Calculated properties

r2SCAN+rVV10 run on ZnSb(010) on a Cu3TaTe4(110) substrate finished: work of separation = 0.71 J/m², shortest distance across = 2.49 Å, interface dipole = 0.33 eV
r²SCAN run on Ba2Hg3Pd7O14 in C2/m, No. 12 finished: bulk modulus = 104 GPa
PBEsol run on SrCuGe in P63/mmc, No. 194, under biaxial strain of +0.8% in the (11-20) plane finished: lowest optical phonon at the zone centre (negative if imaginary) = 66.61 cm⁻¹
r2SCAN+rVV10 run on RbFe2S3 in Cmcm, No. 63 finished: volume = 23.1 Å³/atom [experiment: volume = 23.52 Å³/atom (diffraction)]
HSE06 run on TaW5 in Cmmm, No. 65, at a pressure of 3 GPa finished: lowest optical phonon at the zone centre (negative if imaginary) = 158.4 cm⁻¹
r2SCAN+rVV10 run on YCuS2(001) on a PbTi3O7(101) substrate finished: work of separation = 0.77 J/m², shortest distance across = 2.06 Å, interface dipole = 1.19 eV
r²SCAN run on NiRu2PtAl4 in R-3m, No. 166 finished: mean Bader basin volume (Ni) = 15.9 Å³, mean Bader basin volume (Ru) = 22.5 Å³, mean Bader basin volume (Pt) = 23.7 Å³, mean Bader basin volume (Al) = 5.0 Å³
r2SCAN+rVV10 with HSE06 band edges run on ScB2(0001)/ScAlN2(010) [wurtzite (10-10)] interface (remark: this method failed a lab check: a barrier's change between two metals on one substrate) finished: electron barrier = 1.87 eV, hole barrier = 2.34 eV
r²SCAN run on LiAl2NbO6 in R3 finished: bulk modulus = 183 GPa
r²SCAN run on FePd4Au3 in P4/mmm, No. 123 finished: states at the Fermi level = 0.48 per eV per atom
HSE06+BSE run on BN in P-6m2 finished: binding energy of the lowest direct exciton = 0.684 eV, energy of the lowest bright exciton = 5.118 eV, refractive index at 589 nm with excitons = 2.180 [experiment: BN (hBN, P63/mmc): exciton binding energy = 149 meV, or 0.149 eV (single crystal, optical absorption and cathodoluminescence); BN (zincblende, F-43m): refractive index = 2.117 (nominally at 540-590 nm)]
r2SCAN+rVV10 run on Ba2S3 in Cm finished: mean Bader basin volume (Ba) = 27.6 Å³, mean Bader basin volume (S) = 32.8 Å³
HSE06 run on Si, (Bi_Si + Zn_Si) complex finished: binding energy (positive if they attract) (Bi_Si(+1) + Zn_Si(-1) → Bi_Si–Zn_Si(0)) = 0.98 eV, binding energy (positive if they attract) (Bi_Si(+1) + Zn_Si(-2) → Bi_Si–Zn_Si(-1)) = 1.32 eV
r²SCAN run on Sc2CuAu2ZnAl2 in P-4m2, No. 115 finished: reflectance (450 nm) = 49 %, reflectance (550 nm) = 52 %, reflectance (633 nm) = 61 %, reflectance (650 nm) = 62 %
r2SCAN+rVV10 run on Tl2PbZrSe4 in C2/c, No. 15 finished: bulk modulus = 44 GPa
r²SCAN run on GeSiS4 in I-4 finished: calculated least direct gap = 3.01 eV